Computed values

r2SCAN+U predicts that rhombohedral CoTeO3 (R-3, No. 148) has a volume of 15.5 Å³ per atom. LDA gives tetragonal IrCu2 (I4/mmm, No. 139) (remark: doubtful: it includes the strain energy of another functional's geometry) a formation energy of 0.17 eV per atom. HSE06 predicts that MgPdSi2S6 (C2/m) has a calculated band gap of 2.17 eV. r2SCAN+U predicts that monoclinic Fe3VO6 (C2, No. 5) has a calculated least direct gap of 1.07 eV. PBEsol gives V2H (I41/amd) (-1% biaxial strain in the (001) plane) a volume of 9.2 Å³ per atom. r2SCAN+rVV10 with independent particles and HSE06's gap, at 589 nm predicts that rock-salt BaO (Fm-3m, No. 225) (gap: HSE06, wavelength: 589, thickness: 500) has a refractive index at 589 nm, if that lies below the direct gap of 1.97 and a birefringence at 589 nm, if that lies below the direct gap of 0.000. r2SCAN with spin-orbit coupling predicts that hexagonal TlPbBi (P-6m2, No. 187) has a mean spin splitting at the Fermi level in r2SCAN of 183 meV. HSE06 predicts that tetragonal KHgI (P4/nmm, No. 129) has a formation energy of -0.96 eV per atom. r2SCAN predicts that A15 V3Co (constrained to the V3Ir lattice) has a density of states within about 0.2 eV of the Fermi level of 0.746 states/eV per atom, a spin polarisation near the Fermi level of 21.77 % and a largest spin moment on one atom of 0.697 μB. PET-OMAD-S (machine-learned potential) predicts that body-centered cubic Mo has a bulk modulus of 259 GPa. Experiment gives it a bulk modulus of 273 GPa (bcc, powder, 300 K, synchrotron XRD in diamond anvil cell). r2SCAN gives tetragonal Li2Ge2O5 (P4/nmm, No. 129) a density of 4.27 g/cm³, an energy above competing phases of 46 meV/atom and a cohesive energy of 4.77 eV/atom. r2SCAN gives tetragonal CdPb (P4/mmm, No. 123) a density of states within about 0.4 eV of the Fermi level of 0.394 states/eV per atom. vdW-DF-cx predicts that antifluorite K2PtCl6 has a volume of 25.7 Å³ per atom. Experimentally, it has a volume of 25.28 Å³/atom (120 K, diffraction). vdW-DF-cx predicts that vacancy-ordered double perovskite Cs2SnCl6 has a calculated smallest direct gap of 2.185 eV. As measured, it has an optical gap of 3.97 eV (cubic vacancy-ordered double perovskite, powder, UV-visible reflectance/absorption). r2SCAN predicts that cubic ReCo2 (Fd-3m, No. 227) has a largest atomic moment of 1.96 μB, a magnetisation of 1.26 T, a size of the spin polarisation at Fermi level of 59 % and a lead of parallel spins over the best other order of 126.7 meV per magnetic atom. HSE06 predicts that AlGeTe3 (P-31m) has a calculated band gap of 1.71 eV. r2SCAN+rVV10 predicts that CdCl2-type NiI2 (remark: or more) has a hole mass in the heaviest direction of 50 mₑ. r2SCAN+U predicts that K2Ni3O2(AsO4)2 (R-3m) has a density of 3.53 g/cm³, an energy above competing phases of 51 meV/atom and a states at Fermi level of 0.16 per eV per atom. HSE06 predicts that monoclinic CsSbS2 (C2/c, No. 15) has a calculated band gap of 2.62 eV. PBE predicts that B2AlN3 (P3m1) has a volume of 7.5 Å³ per atom. r2SCAN+rVV10 predicts that LiYTe2 (P-3m1) has a density of 5.15 g/cm³ and a cohesive energy of 4.28 eV/atom. HSE06 predicts that rhombohedral BaGeBr6 (R-3, No. 148) has a calculated least direct gap of 1.99 eV. PBEsol gives tetragonal TaNbSi4 (P4/mmm, No. 123) a bulk modulus of 188 GPa. revPBE+D3(BJ) predicts that monoclinic MgGeO3 (C2/m, No. 12) (-2% equibiaxial strain in (001)) has a calculated smallest direct gap of 3.194 eV. When unstrained MgGeO3 (Pbca) is measured, the optical gap is 5.68 eV (polycrystal, 295 K, diffuse reflectance). phonons alone in r2SCAN, at 300 K predicts that cubic LiPdIn2 (Fm-3m, No. 225) has a mean free path of electrons at 300 K in r2SCAN of 13.6 nm. r2SCAN+U gives rhombohedral SrLaNi2O6 (R32, No. 155) a density of 6.53 g/cm³, an energy above competing phases of 57 meV/atom and a states at Fermi level of 0.23 per eV per atom. r2SCAN predicts that cubic HoBi (Fm-3m, No. 225) has a density of 10.05 g/cm³ and a states at Fermi level of 0.11 per eV per atom. r2SCAN gives trigonal CsCd4S4Br (P3m1, No. 156) a formation energy of -0.98 eV per atom. r2SCAN predicts that CsBe4(BO3)3 (Pnma) has a magnetic moment of 0.00 μB per atom. r2SCAN predicts that B2 CuPd (Pm-3m, No. 221) has an electron-phonon coupling constant λ of 0.095 and an electrons' mean free path at 300 K of 34.72 nm. PBEsol gives rhombohedral ScInAl2N4 (R3m, No. 160) a lowest optical phonon at the zone centre (negative if imaginary) of 122.5 cm⁻¹, a mean electronic relative permittivity of 7.530, a mean lattice thermal conductivity at 300 K of 8.911 W/(m K), a lattice thermal conductivity across the c axis at 300 K of 10.53 W/(m K), a mean lattice thermal conductivity at 300 K with a single isotope of each element of 8.917 W/(m K) and a long-wavelength refractive index (mean over directions) of 2.744. r2SCAN gives scheelite-type SmAsO4 a formation energy of -2.59 eV per atom.